First-principles data

Formula  Space group  Case  Method  Remark  Result  lab value
AlTiCeLaO6  R3  -  MACE-MPA-0 (machine-learned potential)  doubtful: the cell is unstable against strain in DFT  incompressibility 178 GPa  -
Al2YbCeO6  Imm2  -  r2SCAN+U  -  g(E_F) 0.93 per eV per atom  -
Au4VTa7  I4mm  -  r²SCAN  -  D(E) averaged from about 0.4 eV below to about 0.4 eV above E_F 0.672 states/eV per atom  -
Y2IrPt3Si4  P-4m2  -  r²SCAN  -  interband ε_2 at 3 eV 11; interband ε_2 at 5 eV 8.8  -
RuSeF  P3m1  -  HSE06  -  maximum local spin moment 0.906 μ_B  -
InAl2Sb3  Cc  interstitial Sb  HSE06  further charges may be stable  acceptor level (0/−1) above E_v 0.74 eV; acceptor level (0/−1) below E_c 0.87 eV  -
Co8CrHf3  R3m  neutral Cr-on-Co antisite (site 4 of 4), pure-element reservoirs, 36-atom supercell  MACE-MPA-0 (machine-learned potential)  -  defect formation enthalpy ΔH_f 0.59 eV  -
SrGe2  P-3m1  -  r2SCAN+rVV10  -  V/N 25.0 Å³/atom  volume 25.11 Å³/atom (diffraction)